First-principles data

compound, symmetry, case, theory, remark, result, observed
MnCo3, "R-3m, No. 166", at the lattice parameters of RuCo3, HISS, -, density of states within about 0.2 eV of the Fermi level 0.107 states/eV per atom; spin polarisation near the Fermi level 99.95 %; largest spin moment on one atom 4.083 μB, "unstrained Co0.75Mn0.25 (alloy, Fm-3m): ordered moment = 0.6 μB (for Co, average moment)"
Ti2Cu2WRu3, "P4mm, No. 99", at the lattice parameters of Ta2Ti2WRu3, rev-vdW-DF2, -, density of states within about 0.2 eV of the Fermi level 0.708 states/eV per atom, -
Cr3Rh7, "C2/m, No. 12", at the lattice parameters of Cr3Pt7, DFT (PBEsol), -, density of states within about 0.2 eV of the Fermi level 1.131 states/eV per atom; spin polarisation near the Fermi level 31.69 %; largest spin moment on one atom 2.432 μB, -
SrNiGe2, "Cmcm, No. 63", "(001) face, 6.3-Å-thick slab", r2SCAN meta-GGA, -, density of states within about 0.2 eV of the Fermi level 0.601 states/eV per atom, -
Sr2WAgO6, "C2/m, No. 12", +3.6% [001] uniaxial strain, r2SCAN meta-GGA, -, "density of states within about 0.2 eV of the Fermi level 0.308 states/eV per atom; energy relative to the unstrained cell 6.776 meV/atom; uniaxial stress, positive in tension 4.578 GPa", -
C40 titanium disilicide, "P6222, No. 180", pressure: 3 GPa, HLE17, -, density of states within about 0.2 eV of the Fermi level 0.433 states/eV per atom, -
Pt4AgPdGe2, "Cm, No. 8", -, DFT (PBEsol), -, density of states within about 0.2 eV of the Fermi level 0.388 states/eV per atom, -
CeIrAl4Sn2, "P4/mmm, No. 123", -, PBEsol+SOC, "doubtful: the average over energy may be far from the value at the Fermi level itself, and can even change the other way", density of states within about 0.2 eV of the Fermi level 1.329 states/eV per atom, -
BaYSb, "P4/nmm, No. 129", -, r2SCAN meta-GGA, -, density of states within about 0.2 eV of the Fermi level 0.867 states/eV per atom; shear modulus (Hill average) 18.23 GPa; Young's modulus (Hill average) 44.94 GPa; elastic constant C11 68.30 GPa; elastic constant C12 26.92 GPa; elastic constant C13 13.20 GPa, -
NiAu2, "I4/mmm, No. 139", "(110) face, 4.0-Å-thick slab", HSE06 hybrid DFT, -, density of states within about 0.2 eV of the Fermi level 0.335 states/eV per atom; spin polarisation near the Fermi level -8.52 %; largest spin moment on one atom 1.041 μB, -
Hf2PdAs4, "P-4m2, No. 115", applied [110]–[001] shear of +1.5%, r2SCAN meta-GGA, -, density of states within about 0.2 eV of the Fermi level 0.341 states/eV per atom; energy relative to the unstrained cell 0.773 meV/atom; shear stress 0.891 GPa, -
VCr2, "C2/m, No. 12", -, HSE06 hybrid DFT, -, density of states within about 0.2 eV of the Fermi level 0.416 states/eV per atom, -
Si2Se3, "P-31m, No. 162", at the lattice parameters of Si2Te3, LDA+SOC, -, density of states within about 0.2 eV of the Fermi level 0.566 states/eV per atom, -
ZrAgSn, "P-62m, No. 189", -, r2SCAN meta-GGA, doubtful, density of states within about 0.2 eV of the Fermi level 0.546 states/eV per atom, -
Ba2Cu3S5, "Cmmm, No. 65", -, HISS, doubtful: it relaxed to a cell whose proportions differ from the given one's by over 8%, density of states within about 0.2 eV of the Fermi level 0.096 states/eV per atom, -
Ni3Au3Sn2, Pm, +0.8% biaxial strain in the (001) plane, vdW-DF-cx, -, density of states within about 0.2 eV of the Fermi level 0.542 states/eV per atom, -
NbSi4C5, "I-4, No. 82", -, WC, -, density of states within about 0.2 eV of the Fermi level 0.349 states/eV per atom, -
Ti2Cr, "Cmcm, No. 63", -1.2% [010] uniaxial strain, TPSS, -, density of states within about 0.2 eV of the Fermi level 1.345 states/eV per atom, -
Fe5Ir, P4/mmm, "(101) surface, 10.7 Å film", HSE06 hybrid DFT, -, density of states within about 0.2 eV of the Fermi level 0.360 states/eV per atom; spin polarisation near the Fermi level -29.04 %; largest spin moment on one atom 3.400 μB, -
NiAs-type palladium monotelluride, -, ε_biax = -1.2% in the (10-10) plane, HSE06 hybrid DFT, -, "density of states within about 0.2 eV of the Fermi level 0.381 states/eV per atom; mean Fermi velocity 6.862 10⁵ m/s; energy relative to the unstrained cell 1.647 meV/atom; mean in-plane stress, positive in tension -1.184 GPa", -
B2 TaRu, Pm-3m, at 1.5 GPa, r2SCAN-L, -, density of states within about 0.2 eV of the Fermi level 1.596 states/eV per atom; mean Fermi velocity 3.318 10⁵ m/s, -
AlCu, "P6/mmm, No. 191", -2.4% [1-100] uniaxial strain, HSEsol, -, "density of states within about 0.2 eV of the Fermi level 0.244 states/eV per atom; energy relative to the unstrained cell 3.255 meV/atom; uniaxial stress, positive in tension -3.837 GPa", -
hcp copper, -, -, DFT-LDA, -, density of states within about 0.2 eV of the Fermi level 0.314 states/eV per atom; mean Fermi velocity 9.775 10⁵ m/s; shear modulus (Hill average) 61.38 GPa; Young's modulus (Hill average) 165.8 GPa; energy relative to the fcc structure 9.26 meV/atom; Poisson's ratio (Hill average) 0.351, "Cu (Fm-3m): shear modulus = 44 GPa (approximate), Young's modulus = 124 GPa (bulk), Poisson's ratio = 0.343 (annealed)"
Au8Ag, "I4/mmm, No. 139", -, DFT (PBEsol), -, density of states within about 0.2 eV of the Fermi level 0.269 states/eV per atom, -